Calculated properties

compound, space group, system, functional, result, experiment
LuYAl₂O₆, #26, "temperature: 300, grain: 20", Boltzmann equation in r2SCAN, "average lattice thermal conductivity at 300 K from the Boltzmann transport equation with r2SCAN 9.21 W m⁻¹ K⁻¹; κ_lat along the lowest-conductivity axis (T = 300 K, BTE, r²SCAN) 8.74 W m⁻¹ K⁻¹; ratio of maximum to minimum directional lattice thermal conductivity at 300 K from the Boltzmann transport equation with the r2SCAN functional 1.09; average relative linewidth ⟨Γ/ω⟩ at 300 K from the r2SCAN phonon Boltzmann equation 1.5 %; relative coherence contribution to the lattice thermal conductivity at 300 K (BTE, r2SCAN) 6 %; r2SCAN lattice thermal conductivity at 300 K for a grain size of 20 nm 3.2 W m⁻¹ K⁻¹", -
Be2PdS3, P-4m2, temperature: 300, Boltzmann equation in r2SCAN, average lattice thermal conductivity at 300 K from the Boltzmann transport equation with r2SCAN 38.66 W m⁻¹ K⁻¹, -
LiIrS₂, #164, temperature: 300, Boltzmann equation in r2SCAN, average lattice thermal conductivity at 300 K from the Boltzmann transport equation with r2SCAN 13.20 W m⁻¹ K⁻¹, -
Na2CdCl4, Pbam, temperature: 300, Boltzmann equation in r2SCAN+rVV10, average lattice thermal conductivity at 300 K from the Boltzmann transport equation with r2SCAN 1.12 W m⁻¹ K⁻¹, -
BaCaNb4O8, P-1, temperature: 300, Boltzmann equation in r2SCAN, "average lattice thermal conductivity at 300 K from the Boltzmann transport equation with r2SCAN 13.77 W m⁻¹ K⁻¹; lattice thermal conductivity along the least conductive direction at 300 K (r2SCAN) 3.54 W m⁻¹ K⁻¹; r2SCAN anisotropy ratio (max/min) of the lattice thermal conductivity κ_L at 300 K 5.4; mean relative phonon linewidth at 300 K (r2SCAN) 0.6 %; relative coherence contribution to the lattice thermal conductivity at 300 K (BTE, r2SCAN) 2 %", -
Ba₂CaLaSb₃, #9, -, Boltzmann equation in r2SCAN+rVV10, "average lattice thermal conductivity at 300 K from the Boltzmann transport equation with r2SCAN 1.13 W m⁻¹ K⁻¹; κ_lat along the lowest-conductivity axis (T = 300 K, BTE, r²SCAN) 1.06 W m⁻¹ K⁻¹; off-diagonal share of the phonon thermal conductivity at 300 K (r2SCAN including dispersion interactions) 12 %; r2SCAN+vdW average phonon linewidth-to-frequency ratio at 300 K 1.8 %; ratio of maximum to minimum directional lattice thermal conductivity at 300 K from the Boltzmann transport equation with the r2SCAN functional 1.15", -
Na₂Zn₅Sc₂S₉, #156, temperature: 300, Boltzmann equation in r2SCAN, average lattice thermal conductivity at 300 K from the Boltzmann transport equation with r2SCAN 5.54 W m⁻¹ K⁻¹, -
2H-SnS2, P-3m1, -, Boltzmann equation in r2SCAN+rVV10, "average lattice thermal conductivity at 300 K from the Boltzmann transport equation with r2SCAN 11.57 W m⁻¹ K⁻¹; κ_lat along the lowest-conductivity axis (T = 300 K, BTE, r²SCAN) 2.34 W m⁻¹ K⁻¹; relative coherence contribution to the lattice thermal conductivity at 300 K (BTE, r2SCAN) 1 %; r2SCAN+vdW average phonon linewidth-to-frequency ratio at 300 K 1.9 %; lattice thermal conductivity anisotropy κ_max/κ_min at 300 K (dispersion-corrected r2SCAN) 6.9", "SnS2 (P-3m1): thermal conductivity = 3.45 W/(m K) (nanostructure, 16 nm, in the basal plane, 295 K, microfabricated thermoelectric measurement platform)"